{"compound": "MgAg(100) covered by Hf2Si(001)", "method": "r²SCAN+rVV10", "work of separation [J/m²]": 3.20, "shortest distance across [Å]": 2.78, "contact potential [eV]": 0.0857}
{"compound": "Ni1 Si1 Zr4", "space_group": "I422, #97", "method": "DFT-PBEsol", "formation energy [eV per atom]": -0.56}
{"compound": "Ba1 Fe2 H6", "system": "thin (10-11)-oriented layer, slab thickness of about 9 Å, indexed in the ordered cell, H atoms nearest the surface replaced with Cl", "method": "optPBE-vdW", "remark": "doubtful: the cells may differ in a second way, such as a distortion that only some of them made, so their differences needn't come from the stated change", "work function [eV]": 4.87}
{"compound": "Dy1 Ni1 Si2", "space_group": "Cmcm, #63", "method": "DFT (r2SCAN)", "shear modulus [GPa]": 73.4, "Young's modulus [GPa]": 186, "Poisson ratio": 0.27, "density [g/cm³]": 7.19, "hydrostatic bulk modulus [GPa]": 133, "universal anisotropy index": 0.27}
{"compound": "P42/mnm TiO2(100) on Fm-3m CaO(100)", "method": "r²SCAN+rVV10 with HSE06 band edges", "valence offset (film less substrate) [eV]": -2.21, "conduction offset (film less substrate) [eV]": -4.15}
{"compound": "Co1 Cu1 Zr4", "space_group": "Cmmm, #65", "method": "HISS", "lowest optical phonon at the zone centre (negative if imaginary) [cm⁻¹]": 94.78}
{"compound": "silver indium telluride (AgInTe2)", "space_group": "P-4m2, #115", "measured": "AgInTe2 (I-42d): longitudinal speed of sound 3.125 km/s (polycrystal, 295 K, ultrasonic pulse-echo), Debye temperature 155.9 K (extrapolated to 0 K); AgInTe2 (diamond-like, I-42d): transverse speed of sound 1.516 km/s (ceramic, ultrasonic resonance interference)", "method": "DFT (r2SCAN)", "elastic constant C33 [GPa]": 54.04, "elastic constant C44 [GPa]": 19.52, "Poisson's ratio (Hill average)": 0.349, "longitudinal speed of sound in a polycrystal [km/s]": 3.237, "transverse speed of sound in a polycrystal [km/s]": 1.558, "elastic Debye temperature [K]": 161.0}
{"compound": "Al1 Cu2 Ga1 Se4", "space_group": "I-4, #82", "method": "DFT (r2SCAN)", "gap slope with pressure [meV/GPa]": 68.5, "calculated gap slope with log volume [eV]": -4.86, "calculated least direct gap slope with log volume [eV]": -4.86, "hydrostatic bulk modulus [GPa]": 71.0}
{"compound": "Li2 Se3 Si1(1 1 0) slab", "space_group": "Cmc2_1, #36", "method": "DFT (r2SCAN)", "surface energy [J/m²]": 0.34}
{"compound": "Rb1 S2 Sc1", "space_group": "R3m, #160", "method": "hybrid DFT (HSE06)", "lattice constant a [Å]": 3.838, "lattice constant c [Å]": 22.95, "density [g/cm³]": 3.311, "mean distance to the nearest neighbour [Å]": 2.778, "mean distance from S to its 3 nearest neighbours [Å]": 2.618}
{"compound": "platinum diantimonide (PtSb2)", "space_group": "Pnnm, #58", "measured": "PtSb2 (Pa-3): formation enthalpy -161 kJ/mol, or -0.556 eV per atom (at 298 K, by direct synthesis calorimetry)", "method": "DFT (r2SCAN)", "formation energy [eV per atom]": -0.52}
{"compound": "Ca3 O6 Os1", "space_group": "P2_1/c, #14", "method": "r²SCAN shifted to the HSE06 gap", "calculated onset above band gap [eV]": 0.09, "onset of direct absorption at 10 per μm [eV]": 1.45, "efficiency of an ideal solar cell 0.5 μm thick by direct absorption [%]": 26.2}
{"compound": "hexagonal perovskite Ba3ErRu2O9", "method": "hybrid DFT (HSE06)", "remark": "4f levels left out", "calculated band gap [eV]": 1.59}
{"compound": "Al1 Cu5 Pt4", "space_group": "P-1, #2", "method": "DFT (r2SCAN)", "plasma frequency [eV]": 5.71, "rms Fermi velocity [×10⁵ m/s]": 6.95, "resistivity times mean free path [×10⁻¹⁶ Ω m²]": 11.3, "lowest plasma frequency [eV]": 5.20, "highest plasma frequency [eV]": 6.38, "resistivity times mean free path along best axis [×10⁻¹⁶ Ω m²]": 9.57}
{"compound": "Ag3Al", "space_group": "Cmmm", "system": "on the lattice of Zn3Al", "method": "hybrid DFT (HSE06)", "remark": "doubtful: it relaxed to a cell whose proportions differ from the given one's by over 8%; without LO-TO splitting", "highest zone-center phonon frequency [cm⁻¹]": 239}
{"compound": "In1 Nb1 O8 Te2", "space_group": "Pca2_1, #29", "method": "hybrid DFT (HSE06)", "calculated band gap [eV]": 3.97}
{"compound": "Ge1 Te3 Y4", "space_group": "I4/mmm, #139", "method": "hybrid DFT (HSE06)", "calculated band gap with spin-orbit coupling [eV]": 0.00}
{"compound": "Ba1 H1 Li1 S1", "space_group": "P4/nmm, #129", "method": "DFT (LDA)", "remark": "without LO-TO splitting", "highest zone-center phonon frequency [cm⁻¹]": 694}
{"compound": "La1 Mo1 O6 Sr2", "space_group": "P2_1/c, #14", "method": "r²SCAN+U", "formation energy [eV per atom]": -2.98}
{"compound": "GdTaO4(010) on an YF3(101) substrate", "method": "r²SCAN+rVV10 with HSE06 band edges", "remark": "4f levels left out", "valence offset (film less substrate) [eV]": 1.99, "conduction offset (film less substrate) [eV]": -2.72}
{"compound": "glassy Sb–Te (43 at.% Sb and 57 at.% Te)", "method": "r²SCAN+rVV10", "remark": "a learned potential made the glass", "density [g/cm³]": 5.87}
{"compound": "In4Se3S2", "space_group": "C2/m", "system": "(101) surface, ending in In4Se3S2 over In4Se3S2", "method": "r²SCAN+rVV10", "work function [eV]": 4.71}
{"compound": "magnesium orthotellurate (Mg3TeO6)", "space_group": "R-3, #148", "system": "vacancy on the Mg sublattice", "method": "r²SCAN with HSE06 band edges", "emission width at 300 K (electron capture at charge -1) [eV]": 0.76}
{"compound": "Co1 Cr1 Se2", "space_group": "Pmm2, #25", "method": "r²SCAN+rVV10", "plasma frequency [eV]": 1.50, "rms Fermi velocity [×10⁵ m/s]": 2.60, "resistivity times mean free path [×10⁻¹⁶ Ω m²]": 60.3, "lowest plasma frequency [eV]": 0.07, "highest plasma frequency [eV]": 1.90, "resistivity times mean free path along best axis [×10⁻¹⁶ Ω m²]": 37.9}